When Ni3Cu [I4/mmm] is calculated with r2SCAN, the total magnetic moment per atom is 0.5 Bohr magnetons per atom. We ran r2SCAN on the (110) Ga$_4$Mn surface [Im$\bar{3}$m] and found that its E$_{vac}$ − E$_F$ is 3.9 eV. We ran HSE06 on Al$_4$SrO$_7$ [C2/c] (under biaxial strain of +2% in the (001) plane, other dimensions fixed) and found that its calculated minimum direct energy gap is 5.227 eV. When Al4SrO7 (C2/c) is measured, the optical gap is 5.11 eV (powder, doped with 15% Dy3+, combustion synthesis, UV absorption). When Ag$_3$YSe$_3$ [R$\bar{3}$] is calculated with r2SCAN, the Bader volume averaged over Ag sites is 20.5 Å3, the Bader volume averaged over Y sites is 15.3 Å3 and the Bader volume averaged over Se sites is 29.7 Å3. When TiInBa$_2$S$_5$ [Cmc2$_1$] (evaluated at temperature T = 600 K) is calculated with r2SCAN+rVV10, the median mean free path Λ of thermal energy carriers is 16 nm, the κ-weighted median phonon speed is 2.3 km s⁻¹ and the thermal-conductivity-weighted median phonon lifetime is 4.9 ps. When CrWZr [Imma] is calculated with r2SCAN, the elastic stiffness constant C$_{11}$ is 242 GPa, the elastic stiffness constant C$_{12}$ is 122 GPa, the elastic stiffness constant C$_{13}$ is 92.3 GPa, the elastic stiffness constant C$_{22}$ is 328 GPa, the elastic stiffness constant C$_{23}$ is 134 GPa and the elastic stiffness constant C$_{33}$ is 197 GPa. We ran r2SCAN on the (11$\bar{2}$3) Al$_7$Au$_3$Ca surface [R$\bar{3}$c] (Ca termination above Al and, on the other side, Al termination above Al and 2 Al) and found that its mean surface excess energy per unit area is 1.14 J m⁻² and its directionally averaged mean tensile surface stress f is 1.0 N/m. We ran HSE06 on the Te 3d5/2 core level of In$_2$CuAsTe$_2$ [I$\bar{4}$m2] and found that its binding energy E$_B$ (E$_{VBM}$ = 0) is 569.45 eV. When WEuRa$_2$O$_6$ [Fm$\bar{3}$m] is calculated with HSE06, the calculated smallest direct gap is 0.56 eV. When W$_3$Se$_4$ [P6$_3$/m] is calculated with PET-OMat-S (machine-learned potential), the cell volume per atom is 21 Å3/atom. When CsTlInNbTe4 [I222] is calculated with PET-OMat-S+D3(BJ) (machine-learned potential), the cell volume per atom is 37 Å3/atom. We ran HSE06 with spin–orbit coupling on holes in LiB$_{13}$C$_2$ [Imma] and found that its Seebeck coefficient at 300 K and a carrier concentration of 1e+18 cm⁻³ is 532 μV K⁻¹, its Seebeck coefficient at 300 K and a carrier concentration of 1e+19 cm⁻³ is 335 μV K⁻¹, its Seebeck coefficient at 300 K and a carrier concentration of 1e+20 cm⁻³ is 143 μV K⁻¹ and its Seebeck coefficient at 300 K and a carrier concentration of 1e+21 cm⁻³ is 75 μV K⁻¹. When CdHg$_2$K$_3$F$_9$ [P$\bar{3}$m1] is calculated with r2SCAN, the cell volume per atom is 18 Å3/atom. We ran r2SCAN+rVV10 on GaCr4Te8 [F-43m] and found that its magnetisation μ$_{0M}$ is 0.37 T and its electron spin polarisation at ε$_F$ is 68 %. When PdPtZr$_2$ [Amm2] is calculated with MACE-MPA-0 (machine-learned potential), the min. optical phonon freq. at Γ (imag. as negative) is 91.73 cm-1. When AmLaLiSbO$_6$ [P$\bar{1}$] is calculated with r2SCAN, the 2p orbital population per O atom (occupied states) is 4.9 and the centroid of the occupied O 2p PDOS (E$_{VBM}$ = 0) is -3.49 eV. When Ca substituting for Ti in tetragonal SrTiO3 [I4/mcm] (1 in 8) is calculated with r2SCAN, the net μ$_{spin}$ per cell is 1.951 μB and the largest on-site spin moment is 0.183 μB. We ran PBEsol on NiTe2 [Pa-3] (on the lattice of PdTe2) and found that its compression modulus is 46 GPa. When unstrained NiTe2 (P-3m1) is measured, the bulk modulus is 53.3 GPa (synchrotron powder XRD at room temperature). When GaTi$_2$N [R$\bar{3}$m] (+0.75% shear, axes [1$\bar{1}$00] and [0001]) is calculated with HSE06, the calculated energy band gap is 0.0 eV. When Sn$_3$Ca$_2$BaTe$_3$O$_{18}$ [P312] (temperature: 300) is calculated with r2SCAN, the κ$_L$,c(300 K) from DFT (r2SCAN) + phonon BTE is 2.60 W m-1 K-1. When AuMnCl$_4$ [C2/c] is calculated with r2SCAN+U+rVV10, the nearest-neighbour bond length d(Au–Cl) is 2.26 angstrom and the nearest-neighbour bond length d(Mn–Cl) is 2.29 angstrom. We ran r2SCAN on LaCaSrSbO$_6$ [P$\bar{1}$] and found that its elastic stiffness constant C$_{11}$ is 200 GPa, its elastic stiffness constant C$_{12}$ is 113 GPa, its elastic stiffness constant C$_{13}$ is 80.1 GPa, its elastic stiffness constant C$_{22}$ is 228 GPa, its elastic stiffness constant C$_{23}$ is 77.1 GPa and its elastic stiffness constant C$_{33}$ is 218 GPa. When Mn on Te's site in Ag6W3O8(TeO3)4 [C2/c] (site 8f at 0.08 0.36 0.04) is calculated with r2SCAN with HSE06 band edges, the zero-phonon line for electron capture in charge state 0 is 2.15 eV, the relaxation energy E$_{rel}$ (electron capture, initial charge 0) is 1.12 eV, the average phonon energy for electron capture in charge state 0 is 61 meV, the PL band maximum ħω_max for radiative capture of a CBM electron in charge state 0 is 1.03 eV and the full width at half maximum of the emission band at 300 K for electron capture at charge 0 is 0.68 eV. When CuPt-ordered InGaAs2 [R3m] is calculated with r2SCAN+rVV10, the 5s orbital population per In atom (occupied states) is 1.0, the centroid of the occupied In 5s PDOS (E$_{VBM}$ = 0) is -6.08 eV, the 5p orbital population per In atom (occupied states) is 1.7, the 4s orbital population per Ga atom (occupied states) is 1.1, the centroid of the occupied Ga 4s PDOS (E$_{VBM}$ = 0) is -6.98 eV and the 4p orbital population per Ga atom (occupied states) is 1.8. When the (0001) InNaO$_2$ surface [R$\bar{3}$m] (half a plane of Na termination above O, from the bulk band edges) is calculated with r2SCAN, the surface IP is 2.6 eV. We ran r2SCAN+rVV10 on NbNaRb$_2$Te$_4$ [I$\bar{4}$2m] and found that its average electron effective mass is 0.85 m0. When GaVO4 [Cc] is calculated with HSE06, the calculated smallest direct gap is 5.06 eV. When Hg$_2$Cd$_3$Se$_5$ [I$\bar{4}$m2] (under uniaxial strain of -1% in the [100] direction) is calculated with r2SCAN (remark: without LO-TO splitting), the highest-frequency Γ mode without LO–TO splitting is 192 cm-1. When Mg2Pt3Cu2 [Cmmm] is calculated with r2SCAN, the DOS(E$_F$) is 0.31 per eV per atom. When Zn$_3$Au [Pm$\bar{3}$m] is calculated with HSE06, the min. optical phonon freq. at Γ (imag. as negative) is 81.09 cm-1. We ran r2SCAN on Sr11Mg2Si10 [C2/m] and found that its ⟨q$_{Bader}$⟩(Sr) is 1.28 e, its ⟨q$_{Bader}$⟩(Mg) is 1.44 e and its ⟨q$_{Bader}$⟩(Si) is -1.66 e. We ran r2SCAN on RbAg5S3 [P-62c] and found that its nearest-neighbour bond length d(Ag–S) is 2.39 angstrom and its nearest-neighbour bond length d(Rb–S) is 3.31 angstrom.